Within r2SCAN+rVV10, C6H20CuN4O6 (P-1) is found to have a magnetisation μ0M of 0.040 T. Within r2SCAN, tetragonal As4CdGa2Pb (#121) is found to have a volumetric mass density of 6.011 g/cm3, a mean NN distance of 2.532 angstrom, a lattice parameter a of 5.906 angstrom, a lattice parameter c of 12.02 angstrom and an average of the 4 shortest interatomic distances from the Pb site of 2.702 angstrom. tetragonal CaRh2Si2 (#139) was studied in r2SCAN, where its CIELAB lightness L* equals 75, its a* coordinate in CIELAB color space equals 0.00, its colour coordinate b* equals 9 and its C* (CIELAB color) equals 9. ReSeTe (Pm) was studied in r2SCAN+D3(BJ), where its lowest optical phonon frequency at Γ (imaginary shown as negative) equals 98.58 cm⁻¹. manganese aluminate spinel (#227) was studied in optB88-vdW, where its isotropic shear modulus equals 76.7 GPa, its E (polycrystalline average) equals 202 GPa, its isotropic Poisson ratio ν equals 0.320, its stiffness matrix element C11 equals 263 GPa, its stiffness matrix element C12 equals 149 GPa and its stiffness matrix element C13 equals 149 GPa. Measurements on it find a shear modulus of 88.7 GPa (single crystal, Brillouin scattering), a C11 of 271.3 GPa (single crystal, Brillouin scattering) and a C12 of 164.8 GPa (single crystal, Brillouin scattering). Within r2SCAN + SOC, Ru2VGa (Fm-3m) (remark: The undoped crystal's own electrons and holes change the coefficient by 10 μV/K or more up to 10²¹ per cm³ at 300 K, up to 10²¹ at 600 K and up to 10²¹ at 900 K, and the second set's often at heavier doping and lower temperature too. Those values hang on the overlap, and on giving electrons and holes the same relaxation time. HSE06 gives these bands no gap) is found to have a Seebeck coefficient at zero doping and 300 K with 1/τ(E) ∝ DOS(E) of 11 μV/K, a Seebeck coefficient at zero doping and 600 K with 1/τ(E) ∝ DOS(E) of 22 μV/K and a Seebeck coefficient at zero doping and 900 K with 1/τ(E) ∝ DOS(E) of 32 μV/K. AgSbF6 (R-3) was studied in HSE06, where its average volume per atom equals 19.6 Å³/atom. Measurements on AgSbF6 (Ia-3) find a volume of 14.70 Å³/atom (diffraction). Within r2SCAN+U, the (001) facet of orthorhombic BaF4MoO (#57) (half a layer of O termination above F) is found to have an outward relaxation of surface O atoms relative to the slab center of -0.12 angstrom. Within r2SCAN, monoclinic ordered Sr0.2Ca0.8O (#12) is found to have a B/G of 1.47, a longitudinal wave velocity of 7.47 km/s, a sound velocity vT (shear mode) of 4.47 km/s, an average sound speed v_avg of 4.94 km/s, a θ_Debye of 604 K and a glass limit of κ_lat of 1.5 W m-1 K-1. RhV2S4 (C2/m) was studied in r2SCAN, where its mean Rh Bader volume equals 14.0 Å3, its mean V Bader volume equals 9.4 Å3 and its mean S Bader volume equals 19.8 Å3. Within r2SCAN with HSE06 band edges, a chlorine atom occupying an oxygen lattice site (Cl_O) in trigonal cesium nitrite (#152) (in equilibrium with the phases into which the crystal would decompose) (remark: further charges may be stable) is found to have a defect formation energy at the valence band maximum (q = +1) of 2.27 eV and a defect formation energy at the valence band maximum (q = 0) of 3.07 eV. The (101) facet of monoclinic Al2As4Sr3 (#15) (Al termination above As) was studied in r2SCAN+rVV10, where its outward relaxation of surface Al atoms relative to the slab center equals -0.72 angstrom. Within HSE06, wurtsalt ZnZrN2 (P3m1) (-1.5% biaxial strain in the (0001) plane) is found to have a theoretical band gap of 3.07 eV. Within r2SCAN, BaCaV2O7 (Pnma) is found to have an incompressibility of 55 GPa. Within r2SCAN+rVV10, against HSE06's band edges, an interstitial hydrogen atom (H_i) in trigonal Be2MgSeTe2 (#156) is found to have a donor level below the CBM of 2.54 eV, an acceptor transition level relative to the valence band maximum of 0.55 eV, a depth of the defect's deepest level from the nearer band edge of 0.55 eV and an E_f(H_i⁺, EF = E_VBM) of 1.43 eV. Within HSE06, KCaFeBr5 (C2/c) is found to have a theoretical band gap of 3.64 eV. Within r2SCAN, La4RuAg2 (C2/m) is found to have a stiffness coefficient c46 of -3.2 GPa. tetragonal AgCuHgSe4Sn (#82) was studied in HSE06 + SOC, where its largest eigenvalue of the hole effective mass tensor equals 0.76 mₑ, its density-of-states mass md* for holes equals 0.38 mₑ and its NV (300 K) equals 5.9e+18 cm⁻³. monoclinic Mo2Ta5Ti5 (#12) was studied in r2SCAN (remark: metallic, and in good metals electrons carry most of the heat), where its B/G equals 2.98, its longitudinal wave velocity equals 4.75 km/s, its sound velocity vT (shear mode) equals 2.29 km/s, its average sound speed v_avg equals 2.57 km/s, its θ_Debye equals 297 K and its glass limit of κ_lat equals 0.78 W m-1 K-1. Within HSE06, orthorhombic O3ScV (#62) is found to have a theoretical band gap of 2.70 eV. Within r2SCAN with HSE06 band edges, an antimony atom occupying a germanium lattice site (Sb_Ge) in zinc-blende Ge0.5Si0.5 (in the growth that favours it most) (remark: further charges may be stable) is found to have a defect formation energy E^f for a mid-gap Fermi level of 0.90 eV. Within r2SCAN+rVV10, NaMnSb (P4/nmm) (-1.5% uniaxial strain along [100], other dimensions held) is found to have a theoretical band gap of 1.10 eV. SnGeBi2Te5 (R3m) (+2.4% uniaxial strain along [1-100]) was studied in r2SCAN+rVV10 (remark: without LO-TO splitting), where its maximum zone-center phonon frequency (no LO-TO splitting) equals 171 cm⁻¹. AgNb3O8 (Cm) was studied in r2SCAN, where its me* (DOS) equals 1.6 mₑ, its CB effective density of states at room temperature equals 5.1e+19 cm⁻³, its energy separation to the next conduction band equals 0.58 eV, its effective mass (holes) equals 5.9 mₑ, its density-of-states mass md* for holes equals 8.1 mₑ and its NV (300 K) equals 5.8e+20 cm⁻³. Within HSE06, hexagonal silver(I) fluoride (#194) (remark: doubtful: it relaxed to a cell whose proportions differ from the given one's by over 8%) is found to have a theoretical band gap of 1.57 eV. Measurements on AgF (rocksalt, Fm-3m) find a band gap of 2.8 eV (indirect). Within r2SCAN, cubic HfPdZn2 (#216) is found to have a N(EF) of 0.37 per eV per atom. Within r2SCAN, the (10-11) facet of trigonal Cs2O3SW (#147) (remark: perhaps lowered by a distortion) is found to have an E_surf of 0.12 J/m2. Within r2SCAN, monoclinic Ag2GeO6Sc2 (#12) is found to have an energy above hull (E_hull) of 88 meV/atom, a cohesive energy Ec of 5.38 eV/atom and a volumetric mass density of 5.11 g/cm3. Within r2SCAN, the (110) facet of orthorhombic Ba4GaO (#31) (12.4 Å film) is found to have an E_surf of 0.42 J/m2. Within r2SCAN, tetragonal AgAu3Mg2 (#123) is found to have an average partial charge on magnesium by Bader partitioning of 1.63 e, an average partial charge on silver by Bader partitioning of 0.14 e and an average partial charge on gold by Bader partitioning of -1.13 e. triclinic GaInNi2O5 (#1) was studied in r2SCAN+U (remark: the magnetic order is undecided), where its max. atomic moment equals 1.71 μ_B, its magnetisation μ0M equals 0.00 T and its min(E_non-FM) − EFM equals -52.5 meV per magnetic atom. monoclinic AlSe2TeY4 (#10) was studied in r2SCAN+rVV10, where its absorption cross section per unit volume of a small sphere in water from 400 to 700 nm equals 25 μm²/μm³ and its absorption cross section per unit volume of a small sphere in water from 700 to 1350 nm equals 10 μm²/μm³.